Simulation summary

Crystal  Symmetry  System  measured  Functional  Calculated energy band gap [eV]
AlPt  Pm-3m  on the lattice of ScPt  unstrained AlPt (cubic chiral B20 (FeSi type), P213): band gap = 0 eV (metallic, no gap)  DFT (PBE)  0.00